Calculated properties

MnO$_5$RhSe (space group P$\bar{1}$) | r2SCAN+U+rVV10 | density: 5.29 g/cm^3 | formation energy ΔE$_{cp}$ relative to the most competing phases: 94 meV per atom
CeSbTe (space group Pnma) | r2SCAN+rVV10 | mean atoms-in-molecules (AIM) basin volume for Ce: 21.5 Å3 | mean atoms-in-molecules (AIM) basin volume for Sb: 30.8 Å3 | mean atoms-in-molecules (AIM) basin volume for Te: 37.6 Å3
CsLaZnTe3 (space group Cmcm) | DD-r2SCANH | calculated E$_g$: 2.9 eV [lab value: band gap 2.12 eV (orthorhombic, approximate)]
KMgH$_9$C$_2$O$_{10}$ (space group P$\bar{1}$) | r²SCAN | energy above the convex hull: 1 meV per atom | cohesive energy E$_c$: 4.37 eV atom⁻¹ | density: 2.04 g/cm^3
fcc Au, uniaxial strain ε = +1.2% along [110] | r2SCAN+D3(BJ) | N(E) within ~0.2 eV of E$_F$: 0.268 states/eV per atom | avg. Fermi velocity v$_F$: 14.32 10⁵ m/s
Ti4Rh7Si6 (space group Im-3m) | r²SCAN | L*: 78 | a* coordinate in CIELAB color space: -3 | b* value: 4 | colour coordinate C* (CIELAB): 4
C$_{10}$H$_{26}$IKN$_2$O$_6$ (space group P$\bar{1}$) | r2SCAN+rVV10 | single-crystal elastic constant C24: -5.8 GPa | single-crystal elastic constant C25: -0.8 GPa | single-crystal elastic constant C26: -3.7 GPa | single-crystal elastic constant C34: -2.1 GPa | single-crystal elastic constant C35: -1.0 GPa | single-crystal elastic constant C36: -1.5 GPa
BaSb$_2$Zn$_2$ (space group I4/mmm) | WC | N(E) within ~0.4 eV of E$_F$: 0.152 states/eV per atom
CaMgSn (space group Pnma) | r²SCAN | real part ε$_1$ of the complex permittivity for 633 nm light: 19 | imaginary relative permittivity (2nk) at 633 nm: 27
Cr$_2$K$_2$O$_8$Pb (space group R$\bar{3}$m) | r²SCAN (remark: has imaginary modes) | clamped-ion dielectric permittivity ε(∞): 3.65 | optical index n: 1.91 | birefringence: 0.234 | below-bandgap Fresnel reflectance: 0.098 | electronic dipole polarizability: 21.9 Å³ per formula unit | maximum polar-mode LO frequency ω$_{LO}$: 994 cm⁻¹
MnSnTe$_4$Tl$_2$ (space group I$\bar{4}$2m) | r²SCAN | maximum atomic magnetic moment μ$_{max}$: 4.41 μB | magnetization: 0.00 T | energy gain of the FM state over the most stable alternative spin configuration: -14 meV per magnetic atom
Cu$_2$IrO$_5$ (space group C2/c) | r²SCAN | net magnetization: 0.0 μB/atom
Ba$_6$IrRh (space group C2/m) | r2SCAN+rVV10 | bulk modulus B$_0$: 13 GPa
GeMg$_2$P$_4$Sn (space group I$\bar{4}$) | r²SCAN | E$_{form}$: -0.4 eV atom⁻¹
monoclinic TlH2PO3Se (space group Cm, monoclinic) | r²SCAN | energy above the convex hull: 12 meV per atom | cohesive energy E$_c$: 3.97 eV atom⁻¹ | density: 4.79 g/cm^3 | formation energy E$_f$ calculated with spin–orbit coupling (SOC): -1.297 eV atom⁻¹
K$_2$O$_{12}$Pu$_3$Zn (space group P$\bar{1}$) | r²SCAN | effective density of states in the valence band at 300 K: 8.4e+20 cm^-3 | splitting between the top valence band and the next same-spin band: 0.60 eV | ΔE to VB top of opposite spin: 0.69 eV
InLiPtTi (space group P4/nmm) | r²SCAN | net magnetization: 0.0 μB/atom
junction between PbSnO$_3$ and LaSc$_{0.75}$In$_{0.25}$O$_3$ on PbSnO$_3$(001) | a dielectric-dependent hybrid + spin-orbit coupling | VBM of PbSnO$_3$ relative to LaSc$_{0.75}$In$_{0.25}$O$_3$: 0.606 eV | calculated energy gap of PbSnO$_3$: 3.003 eV | calculated energy gap of LaSc$_{0.75}$In$_{0.25}$O$_3$: 6.370 eV
CSiTi$_3$ (space group Cmcm) | r²SCAN | unscreened plasma frequency: 3.9 eV | root mean square electron velocity on the Fermi surface: 0.35 ×10⁶ m/s | D(E$_F$) including both spins: 0.64 per eV per atom | electron–phonon coupling constant λ: 0.39 | transport electron-phonon coupling constant: 0.43 | median phonon energy weighted by α_tr²F(ω)/ω: 30 meV
monoclinic libethenite (Cu$_2$HO$_5$P) | r²SCAN (remark: without LO-TO splitting) | highest Γ-point phonon frequency: 3621 cm⁻¹ [lab value: Cu2HO5P (Pnnm): highest zone-centre phonon 3471 cm⁻¹ (powder, FTIR absorption)]
C20H12Cd3N2O12 (space group P-1) | r2SCAN+rVV10 | single-crystal elastic constant C44: 31.5 GPa | single-crystal elastic constant C55: 30.0 GPa | single-crystal elastic constant C66: 25.7 GPa | single-crystal elastic constant C14: -6.6 GPa | single-crystal elastic constant C15: -16.2 GPa | single-crystal elastic constant C16: -10.4 GPa
FeGe$_2$LaO$_7$ (space group P2$_1$/c) | HSE06 | calculated E$_g$: 4.0 eV
LiCd2AlSe4 (space group I-4), at 8 GPa | r2SCAN+D4 | relative permittivity ε$_r$ (electronic contribution, averaged over directions): 5.539 | n$_∞$ (orientational average): 2.353 | optical anisotropy Δn (n$_e$ − n$_o$): -0.043
AsIn$_4$Sb$_3$ (space group I$\bar{4}$2m) | the study of doping limits (r2SCAN+rVV10, against HSE06's band edges) | n-type pinning energy below the CBM: -0.90 eV